Simulation summary

DFT-r2SCAN run on tetragonal barium ditelluride in I4/mcm, (001)-plane biaxial strain: -1% finished: hole eff. mass (directional harmonic avg.) = 0.398 mₑ, ΔE vs. the undeformed cell = 1.744 meV atom⁻¹, mean in-plane stress σ∥ (positive = tensile) = -0.666 GPa
DFT-r2SCAN run on MgCdF4 in I41/a finished: D_calc = 4.87 g/cm3, signed distance to the hull of all other phases (positive above) = 65 meV atom⁻¹, E_coh = 4.14 eV atom⁻¹
DFT-r2SCAN run on monoclinic cesium tin iodide in C2/m finished: formation energy = -1.02 eV atom⁻¹
r2SCAN+rVV10 run on orthorhombic CsSnSb in Pnma finished: calculated band-gap energy = 1.09 eV
DFT-r2SCAN run on AlTaO4 in C2/m finished: lattice contribution to the thermal conductivity at 300 K (directional average, single isotope per element, r2SCAN + BTE) = 17.84 W/mK, fractional four-phonon contribution to the inverse lifetime of heat-carrying phonons at 300 K from Boltzmann transport theory at the r2SCAN level = 3 %
DFT-PBEsol run on rhombohedral B₂AsSb in R3m, ε_[0001] = +1.5%, uniaxial finished: effective mass of electrons = 0.30 mₑ
DFT (LDA) run on zincblende indium phosphide in F4̄3m, under uniaxial strain of +2% in the [111] direction, other dimensions fixed finished: lowest ω_opt(Γ) (< 0 if imaginary) = 298.8 1/cm
DFT-r2SCAN run on orthorhombic CdPd₂F₆ in Pmn2₁ finished: mean atomic volume = 14.6 Å^3/atom
DFT-r2SCAN run on vacancy-ordered double perovskite rubidium hexachlorostannate finished: mean atomic volume = 29.1 Å^3/atom; vs lab value: volume = 28.94 Å³/atom (diffraction)
DFT-r2SCAN run on hexagonal beryllium in P6₃/mmc, (101̄0)-plane biaxial strain: +1.5% finished: electronic DOS in a window of about ±0.2 eV centered on the Fermi energy = 0.058 states/eV per atom, isotropically averaged Drude plasma energy = 5.685 eV, orientation-averaged ρλ product = 20.43 10⁻¹⁶ Ω m², ΔE vs. the undeformed cell = 3.647 meV atom⁻¹, mean in-plane stress σ∥ (positive = tensile) = 4.854 GPa
AM05 run on cubic V₃Cr in Fm3̄m finished: electronic DOS in a window of about ±0.4 eV centered on the Fermi energy = 1.259 states/eV per atom
DFT-r2SCAN run on Hf2Li in I4/mmm finished: calculated band-gap energy = 0.00 eV
DFT-PBE run on cubic TaMn₂ in Fd3̄m finished: G = 83 GPa, Young's modulus = 220 GPa
DFT-r2SCAN run on double perovskite Ba₂CdWO₆ in Fm3̄m finished: magnetization M = 0.00 μ_B/atom
r2SCAN+U run on tetragonal MnFeF₆ in I4/mmm finished: energy of antiparallel relative to parallel spins with identical cell and atomic positions = -53.5 meV per magnetic atom, change in the magnetic energy difference (antiparallel minus parallel) per 1% volume increase = 2.26 meV per magnetic atom, volume expansion with ferromagnetically aligned spins relative to antiferromagnetically aligned spins = 0.62 %, local moment size ratio mFM/m_AFM = 1.01, −Δ(EFM − E_AFM)/(EFM − E_AFM) for a 1% volume increase = 4.2 %, AFM stabilization energy relative to FM order at identical geometry = 54 meV per magnetic atom
MACE-MPA-0 (machine-learned potential) run on cubic La₃YN in Pm3̄m finished: formation energy = -0.52 eV atom⁻¹
DFT-r2SCAN run on tetragonal Lu₂BiThO₄ in P4/mmm finished: calculated band-gap energy = 0.00 eV
r2SCAN+rVV10 run on orthorhombic MgMn₃Te₄ in Fdd2 finished: maximum altermagnetic splitting ΔE_max = 0.58 eV, average altermagnetic (AM) splitting of opposite-spin bands = 0.136 eV
PET-OMat-S (machine-learned potential) run on Au2AgSn in P-6m2 (remark: without LO-TO splitting) finished: highest optical phonon frequency at Γ = 154 1/cm
DFT-r2SCAN run on tetragonal NaCu₂SbS₄ in I4̄2m finished: magnetization M = 0.00 μ_B/atom
r2SCAN+rVV10 run on tetragonal TlCuO in I4̄ finished: G = 12 GPa, Young's modulus = 32 GPa
DFT-PBE run on Ba5Te4S in R-3m finished: D_calc = 4.90 g/cm3, signed distance to the hull of all other phases (positive above) = 20 meV atom⁻¹, E_coh = 4.08 eV atom⁻¹
DFT-r2SCAN run on Pd5PtCu2 in P4/nmm finished: formation energy = -0.07 eV atom⁻¹
DFT-PBE run on rhombohedral Pa₃O₄N₂Cl in R3̄m finished: D_calc = 9.11 g/cm3, signed distance to the hull of all other phases (positive above) = -67 meV atom⁻¹, E_coh = 7.38 eV atom⁻¹